DFT results

- Be3AlAsTe3 (P3m1): HSE06 with spin-orbit coupling calculated band gap 2.2 eV
- CsNaCdSe2 (I-4m2), at the lattice parameters of CsNaCdS2: HSE06 hybrid DFT calculated band gap 2.4 eV
- K2VSe3 (P-1): r2SCAN+rVV10 calculated band gap 0.9 eV
- Li3TaO4 (C2/m), +2% isotropic strain within the (001) plane: HSE06 hybrid DFT calculated band gap 4.0 eV; vs measured: unstrained Li3TaO4 (alloy, Fm-3m): band gap 4.65 eV
- Sn2(PO4)F (P-421m): r2SCAN+rVV10 calculated band gap 3.1 eV
- Ti2RuNi2Al5 (P4/mmm), (110) surface, 8.2 Å film: HSE06 hybrid DFT calculated band gap 0.0 eV
- IrPtCuAl (F-43m): r2SCAN meta-GGA calculated band gap 0.0 eV
- Ti3TaW4 (Cmm2), (100) surface, 4.7 Å film: HISS calculated band gap 0.0 eV
- LuSc2AlO6 (R3): WC calculated band gap 4.3 eV
- K2TeSe2 (Cmc21): r2SCAN+rVV10 calculated band gap 0.9 eV
- Co4AlB (I422): PBEsol+DMFT calculated band gap 0.0 eV
- BiO2 (C2/c): G0W0 with spin-orbit coupling calculated band gap 2.5 eV; vs measured: optical gap 2.0 eV (at an unstated temperature)
- Al6As5Sb (P-4m2), at 3 GPa: HSE06 hybrid DFT calculated band gap 1.7 eV
- C36H28CuN2O2 (P-1): HSE06 hybrid DFT calculated band gap 2.8 eV
- LiLu2NbO6 (P21/c): TASK calculated band gap 4.5 eV
- Ca2InAlSe5 (Cmc21): HSE06 hybrid DFT calculated band gap 2.2 eV